[LDA (VWN)] Sc3CoPt2 in P4/mmm, at 8 GPa (remark: doubtful): largest local spin magnetic moment μ_spin = 0.199 μ_B
[r2SCAN] Sr2CrO2Cl2 in I4/mmm, on the lattice of Sr2CoO2Cl2: largest local spin magnetic moment μ_spin = 3.170 μ_B
[HSE06] CuV2O6 in P-1: largest local spin magnetic moment μ_spin = 0.769 μ_B; vs lab value: ordered moment 0.7 μB (triclinic, for Cu, 0 K, powder neutron diffraction with NMR extrapolation)
[r²SCAN+D3(BJ)] VF2Cl2 in P2/c, at 4.5 GPa: largest local spin magnetic moment μ_spin = 0.905 μ_B
[LDA] Mg2NiO3 in Immm, -1.5% uniaxial strain along [100]: largest local spin magnetic moment μ_spin = 1.378 μ_B, E(ε) − E(0) = 1.958 meV atom⁻¹, stress along the uniaxial loading direction (positive for tension) = -4.717 GPa
[HSE06] InCrS3 in Cmc21, sheet, 2 layers: largest local spin magnetic moment μ_spin = 3.015 μ_B
[HSE06] FeO in Cmcm: largest local spin magnetic moment μ_spin = 3.601 μ_B; vs lab value: FeO (Fm-3m): ordered moment 4.03 μB (for Fe, for the composition Fe₀.₉₉O, at 8 K, by neutron diffraction, on a powder)
[r2SCAN] Na2Cu3Ge4O12 in P-1, silicon dopant on a germanium site (5-fold site), 1 in 8 (remark: not the ground state): largest local spin magnetic moment μ_spin = 0.712 μ_B
[HSE06] Ag2Cu2O3 in I4_1/amd, at 6 GPa (remark: doubtful): largest local spin magnetic moment μ_spin = 0.689 μ_B
[HSE06] MnSn4Te4Se in I4: largest local spin magnetic moment μ_spin = 4.493 μ_B
[HSE06] CdCoF5 in Immm, +3.6% shear strain between [010] and [001]: largest local spin magnetic moment μ_spin = 3.338 μ_B, E(ε) − E(0) = 0.386 meV atom⁻¹, τ = 0.336 GPa
[optB88-vdW] γ-Ni2SiO4, +1.6% biaxial strain in the (110) plane, other dimensions held: largest local spin magnetic moment μ_spin = 1.563 μ_B; vs lab value: unstrained Ni2SiO4 (Pnma): ordered moment 2.03 μB (for Ni, 2 K, neutron powder diffraction)
[r²SCAN+D3(BJ)-ATM] C4H12Br2CuN20 in P4nc, on the lattice of C4H12Cl2CuN20: largest local spin magnetic moment μ_spin = 0.692 μ_B
[HISS] InGa3TiSb5 in R3m, on the lattice of InGa3AlSb5: largest local spin magnetic moment μ_spin = 1.193 μ_B
[PBEsol] (001)-oriented Ti4SnTe8 surface in F-43m, 5.6 Å film: largest local spin magnetic moment μ_spin = 0.000 μ_B
[HSEsol] CrAs2Se6 in R3, +1.6% biaxial strain in the (0001) plane: largest local spin magnetic moment μ_spin = 3.007 μ_B